ZnC2O4·2H2O in C2/c | r²SCAN+rVV10 | volume per atom: 8.9 Å^3/atom; vs experiment: volume 9.58 Å³/atom (293 K, diffraction)